First-principles data

[DFT (r2SCAN)] orthorhombic AgF2: E_form = -1.34 eV/atom [experimental value: formation enthalpy -360.1 kJ/mol (at 298 K, from a thermochemical table)]